Q: What does LDA give for argutite (germanium dioxide)?
A: The elastic constant C33 is 569 GPa, the elastic constant C44 is 152 GPa and the elastic constant C66 is 262 GPa.
As measured, it has a C33 of 599.4 GPa (single crystal, ultrasonics), a C44 of 161.5 GPa (single crystal, ultrasonics) and a C66 of 258.4 GPa (single crystal, ultrasonics).

Task: estimate the r2SCAN result for KMgP in P4/nmm.
Answer: density 2.09 g/cm³, energy above competing phases -167 meV/atom and cohesive energy 2.79 eV/atom

Q: What does MACE-MPA-0 (machine-learned potential) give for Cr₃Se₄ in R3̄, rhombohedral (remark: without LO-TO splitting)?
A: The highest zone-center phonon frequency is 263 cm-1.

Q: What does r2SCAN+rVV10 give for (C₄H₈N₁₀)Cl₂·2H₂O in P1̄, triclinic?
A: The electrons per atom (filled shells, N 2p) is 3.3, the band centre from the valence band top (filled shells, N 2p) is -5.43 eV, the electrons per atom (filled shells, Cl 3p) is 5.7 and the band centre from the valence band top (filled shells, Cl 3p) is -0.87 eV.

Task: estimate the r2SCAN+rVV10 result for YInTe₃ in Ama2, orthorhombic (remark: has imaginary modes).
Answer: most imaginary phonon frequency -9 cm-1, highest phonon frequency 201 cm-1 and highest longitudinal phonon frequency at gamma 201 cm-1

Q: What does r2SCAN give for HfSiO4 in I41/amd?
A: The strongest Raman line is 1026 cm-1, the strongest Raman line percent of area is 31, the strongest Raman line efficiency is 64 ×10⁻⁹ per cm per sr, the total Raman efficiency is 210 ×10⁻⁹ per cm per sr and the mean electronic permittivity is 3.70.
In the lab, HfSiO4 (phase not stated) shows an electronic permittivity of 3.8.

Q: What does r2SCAN give for Nd₃AgSiS₇ in P6₃, hexagonal (at T = 600 K)?
A: The frequency below which heat is carried in 100 nm grains (50%) is 47 cm-1 and the frequency below which heat is carried in 100 nm grains (90%) is 101 cm-1.

Task: estimate the r2SCAN result for RaPbSi₂O₆ in Cmcm, orthorhombic (at T = 300 K).
Answer: lattice thermal conductivity within one 100 nm grain (b) 0.77 W/(m K)

Q: What does r2SCAN give for Sr2Mg(BO3)2 in C2/m?
A: The energy above hull is 0.0 meV/atom, the cohesive energy is 6.21 eV/atom and the density is 4.23 g/cm³.

Q: What does r2SCAN give for TaCo₄Al₅ in P4/mmm, tetragonal?
A: The phonon-limited resistivity at 300 K is 11.0 μΩ cm.

Q: What does HSE06 give for Sr₆Y₂Al₄O₁₅ in C2, monoclinic?
A: The calculated least direct gap is 5.80 eV.

Q: What does r2SCAN+rVV10 give for Rb4AuOI in Cmcm?
A: The quadrupole coupling size (I) is 58.2 MHz and the highest NQR line (I) is 17.3 MHz.

Q: What does r2SCAN+rVV10 give for C₆H₁₄ClGdN₁₀O₇ in P1̄, triclinic?
A: The energy above hull is 186 meV/atom, the cohesive energy is 4.57 eV/atom and the density is 2.31 g/cm³.

Task: estimate the r2SCAN result for SrYCuS₃ in Pnma, orthorhombic.
Answer: rms displacement at 298 K (Cu, a) 0.102 Å, rms displacement at 298 K (Cu, b) 0.116 Å, rms displacement at 298 K (Cu, c) 0.111 Å, rms displacement at 298 K (S, a) 0.091 Å, rms displacement at 298 K (S, b) 0.083 Å and rms displacement at 298 K (S, c) 0.088 Å

Q: What does r2SCAN+rVV10 give for Fm3̄m Cu(100)/Fd3̄m ZrMo₂(100)?
A: The work of separation is 3.50 J/m², the shortest distance across is 2.49 Å and the contact potential is 0.63 eV.

Task: estimate the MACE-MPA-0 (machine-learned potential) result for Sr₂AgIn₃ in Cm, monoclinic.
Answer: volume 29.4 Å³/atom